Calculated properties

* Cs2LiScBr6 [P-3m1]: hybrid DFT (HSE06) calculated least direct gap 4.45 eV
* Cs2KGaBr6 [Fm-3m]: hybrid DFT (HSE06) calculated least direct gap 3.39 eV
* ordered Ga0.25Al0.75P [P2_1]: r2SCANh calculated least direct gap 2.58 eV, density 2.79 g/cm³, energy above competing phases 9 meV/atom
* CsSi2BO6 [Pm]: hybrid DFT (HSE06) calculated least direct gap 6.34 eV
* Cu2HgI4 (cuprous mercuric iodide) [P-42m]: hybrid DFT (HSE06) calculated least direct gap 1.46 eV; vs lab value: Cu2HgI4 (I-42m): band gap 1.96 eV (film, optical measurement)
* LiGaO2 [Pna21]: hybrid DFT (HSE06) calculated least direct gap 5.12 eV; vs lab value: band gap 5.6 eV (powder, optical band gap)
* LiZnSb (lithium zinc antimonide) [F-43m]: hybrid DFT (HSE06) calculated least direct gap 1.57 eV
* Tl3Co4F13 [I4/mmm]: hybrid DFT (HSE06) calculated least direct gap 2.14 eV
* tetragonal CsPb2Cl5 [I4/mcm]: hybrid DFT (HSE06) calculated least direct gap 4.95 eV, calculated band gap with spin-orbit coupling 4.04 eV; vs lab value: optical gap 4.27 eV (from a direct Tauc plot, at an unstated temperature, by optical absorption, on a thin single-crystal plate)
* elpasolite Cs2KVF6: hybrid DFT (HSE06) calculated least direct gap 3.52 eV
* MnFeF4 [P-4m2]: r2SCAN+U calculated least direct gap 3.16 eV
* Rb2CoH5 [Fmm2]: DFT (r2SCAN) calculated least direct gap 0.56 eV